Simulation summary

Q: What does PBE give for Ta2Cr3Al15 (Fmmm, orthorhombic)?
A: The shear modulus is 81 GPa and the modulus of elasticity in tension is 198 GPa.

Task: estimate the r2SCAN+U+rVV10 result for RaVHO2 (C2/m, monoclinic).
Answer: density 7.49 g/cc and energy relative to competing phases -72 meV atom⁻¹

Task: estimate the LDA result for HfNbC2 (R-3m, rhombohedral).
Answer: near-Fermi-level density of states (DOS, window half-width ≈ 0.2 eV) 0.311 states/eV per atom and average band velocity magnitude at EF 6.442 10⁵ m/s

Q: What does PBE give for Co6Fe4NiPt (Fmm2)?
A: The near-Fermi-level density of states (DOS, window half-width ≈ 0.4 eV) is 1.136 states/eV per atom, the degree of spin polarisation around EF is -46.26 % and the highest spin magnetic moment among all atomic sites is 2.576 μ_B.

Task: estimate the PBEsol result for HfZrSi2O8 (I-4m2).
Answer: speed of sound (shear waves, polycrystal) 4.277 km/s and elastic Debye temperature θD 643.2 K

Task: estimate the GW (G₀W₀@PBE) result for lonsdaleite Si (at p = 4 GPa).
Answer: computed band-gap energy 0.81 eV
As measured, Si (4-layer polytype, P63/mmc) at ambient pressure has a band gap of 1.2 eV (optical transmission).

Task: estimate the LDA result for a neutral Ga-on-Se antisite (site 1 of 3) in Ga4Se3S (P3m1) (32-atom cell) (remark: doubtful: the moment doesn't fit the electron count, so bands are partly filled on this k-mesh).
Answer: net spin magnetisation per cell 0.556 μ_B and highest spin magnetic moment among all atomic sites 0.176 μ_B

Task: estimate the r²SCAN result for LuAg2Si2 (I4/mmm, tetragonal).
Answer: E_form -0.31 eV atom⁻¹

Task: estimate the PBE+D3(BJ) result for AlBNP (R3m, rhombohedral) (+3% [1-100]/[0001] shear strain).
Answer: ⟨dNN⟩ 1.762 Å, min. N–1NN distance 1.591 Å and longest N bond length in the first coordination shell 1.591 Å

Q: What does RPBE give for MgGeN2 (P3m1) (+1% biaxial strain in the (0001) plane)?
A: The lowest optical phonon frequency at Γ (imaginary shown as negative) is 158.9 cm-1.

Task: estimate the revPBE result for B2 ScAg.
Answer: V/N 20.7 Å^3/atom
Measurements on ScAg (Pm-3m) find a volume of 19.86 Å³/atom (diffraction).

Task: estimate the r²SCAN result for chalcopyrite CdGeP2.
Answer: net magnetic moment μ 0.00 Bohr magnetons per atom

Q: What does PBE give for PbF4 (I41/a, tetragonal)?
A: The net magnetic moment μ is 0.00 Bohr magnetons per atom.

Task: estimate the r2SCAN+rVV10 result for In4Te4SeS (P3m1, trigonal).
Answer: V/N 31.8 Å^3/atom

Task: estimate the r2SCAN+rVV10 result for LiBaPo3 (Cmcm, orthorhombic).
Answer: E_form -1.04 eV atom⁻¹

Task: estimate the vdW-DF-cx result for Bi2O2Se (I4/mmm, tetragonal).
Answer: density 9.56 g/cc and energy relative to competing phases -74 meV atom⁻¹

Q: What does HSE06, with the vacuum from r2SCAN+rVV10 give for the (001) surface of Si2O3Cl2 (C2, monoclinic)?
A: The surface ionization energy I from DFT-HSE06 is 9.17 eV and the surface EA (HSE06) is 1.83 eV.

Task: estimate the r²SCAN result for CaZn2Si2 (I4/mmm, tetragonal).
Answer: V/N 17.9 Å^3/atom

Q: What does PBEsol give for the (001) surface of rock-salt ZrN (Fm-3m) (11.4 Å film)?
A: The surface energy is 1.59 J/m^2.

Task: estimate the PBEsol result for Ti2VCN2 (I4/mmm).
Answer: E_form -1.44 eV atom⁻¹

Q: What does r2SCAN+rVV10 give for DyB2O4Cl (P-1, triclinic)?
A: The density is 4.81 g/cc and the energy relative to competing phases is 42 meV atom⁻¹.

Q: What does r2SCAN+rVV10 give for CsMnBi (P4/nmm, tetragonal)?
A: The density is 6.25 g/cc, the energy relative to competing phases is -35 meV atom⁻¹ and the E_coh is 2.66 eV atom⁻¹.

Q: What does r²SCAN give for Na3Pt2B (P4/mbm, tetragonal)?
A: The solar absorption efficiency of a flat surface is 53 %, the localized surface plasmon resonance quality factor −ε1/ε2 at 633 nm is 0.33, the reflectance at 633 nm is 38 %, the visible light transmittance of a film 10 nm thick is 69 %, the polarization contrast in reflectance at 633 nm is 22 points and the intermediate-to-maximum principal plasma frequency ratio is 1.

Q: What does r²SCAN give for NaCrTe2 (P-3m1)?
A: The largest site-resolved magnetic moment is 3.22 μ_B, the net magnetization is 0.00 T and the ferromagnetic stabilization energy relative to the lowest competing magnetic order is -1 meV per magnetic atom.
When it is measured, the saturation moment per atom is 0.65 μB (single crystal, in a saturating field, 2 K, SQUID magnetometry).

Task: estimate the PBEsol on HSE06 bands with spin–orbit coupling result for NaInO2 (R-3m, rhombohedral) (-2.25% [0001] uniaxial strain).
Answer: orientation-averaged electron mobility at room temperature 211.5 cm2/V·s, electron mobility parallel to the applied stress at room temperature 169.3 cm2/V·s and average μe perpendicular to the stress direction at room temperature 232.6 cm2/V·s

Task: estimate the r²SCAN result for perovskite LaPdO3.
Answer: E_form -2.15 eV atom⁻¹

Task: estimate the r²SCAN result for NaMg2OsH5 (Cmc21, orthorhombic).
Answer: V/N 13.4 Å^3/atom

Task: estimate the r2SCAN+rVV10 with independent particles and r2SCAN+rVV10's gap result for demicheleite-(I) (BiSI) (Pnma).
Answer: high-frequency dielectric constant ε∞ in the independent-particle approximation 9.77 and spread in the absorption edge across light polarizations 0.22 eV

Task: estimate the PET-OMAD-S (machine-learned potential) result for dhcp La (remark: doubtful: it relaxed to a cell whose proportions differ from the given one's by over 8%).
Answer: V/N 33.8 Å^3/atom
Experiment gives it a volume of 37.42 Å³/atom (diffraction).

Task: estimate the vdW-DF3-opt2 result for anti-CdCl2-type Cs2O (R-3m, rhombohedral).
Answer: E_form -1.19 eV atom⁻¹
Experimentally, Cs2O (R-3m) has a formation enthalpy of -1.195 eV/atom (298 K, thermochemical tables).

Q: What does r2SCAN+rVV10 give for NaMnBi (P4/nmm, tetragonal)?
A: The net magnetic moment μ is 0.00 Bohr magnetons per atom.

Q: What does r2SCAN+rVV10 give for LiSrPo3 (P4/nmm)?
A: The density is 7.12 g/cc, the energy relative to competing phases is 51 meV atom⁻¹, the E_coh is 3.14 eV atom⁻¹ and the N(EF) is 0.21 per eV per atom.